DFT results

BaNi2Si (space group P63/mmc, hexagonal)
functional: DFT-r2SCAN
bulk resistivity at room temperature: 21 micro-ohm cm

TaNbC2 (space group P-6m2, hexagonal)
functional: MS2
density of states within about 0.2 eV of the Fermi energy: 0.443 states/eV per atom
average electron speed at the Fermi level: 6.013 10⁵ m/s

B2NP (space group P-4m2)
functional: DFT-r2SCAN
unit-cell edge length a: 2.902 Å
c-axis length: 4.136 Å
ρ: 3.175 g/cc
avg. NN distance rNN: 1.738 Å
shortest N nearest-neighbour distance: 1.688 Å
longest N bond length in the first coordination shell: 1.688 Å

antiperovskite Ba3PbN
functional: r²SCAN+rVV10
volume per atom: 34 Å³/atom

K9Te (space group P4/nmm, tetragonal)
functional: DFT-r2SCAN
volume per atom: 69 Å³/atom

ZnFe2GeO6 (space group R3)
functional: r²SCAN+U
ferroelectric double-well depth: 84.4 meV atom⁻¹
energy barrier for polarization reversal: 143.3 meV atom⁻¹

TaS2 (space group R-3m), Se substituting for S (site 1 of 2), 1 in 16
functional: PBE+D3(BJ)
unit-cell edge length a: 3.336 Å
c-axis length: 35.48 Å
average bond length at the dopant site (3 nearest neighbors): 2.595 Å
ΔV_atom/V_atom: 0.852 %

Zr2Mo2CN (space group I-4m2, tetragonal)
functional: DFT-PBEsol
remark: doubtful
basal-plane Drude plasma energy ħω_p: 3.337 eV

palladinite (palladous oxide), at 15 GPa
functional: DFT-PBEsol
remark: doubtful
directionally averaged linear coefficient of thermal expansion (CTE) at 300 K: 3.076 ppm/K
α⊥c(300 K): 2.560 ppm/K
linear thermal expansion coefficient parallel to the c axis at 300 K: 4.109 ppm/K
experimental value: PdO (tetragonal, P42/mmc) at ambient pressure: linear thermal expansion coefficient = 7.7 10⁻⁶/K (along c, 293 to 1023 K)

KCaBi (space group P4/nmm, tetragonal)
functional: r²SCAN+rVV10
ρ: 3.99 g/cc
energy above the lowest-energy combination of other phases: 9 meV atom⁻¹
crystal binding energy relative to isolated atoms: 2.76 eV per atom

Ge2SbP3 (space group Pnma, orthorhombic), temperature: 300, bands: hse06, carriers: holes, doping: 19
functional: r²SCAN's bands fitted to HSE06's (with spin-orbit coupling)
HSE06+SOC band gap of the bands used: 1.87 eV

LiBSiO4 (space group I-4)
functional: DFT-PBEsol
volume per atom: 9 Å³/atom
experimental value: volume = 9.29 Å³/atom (diffraction)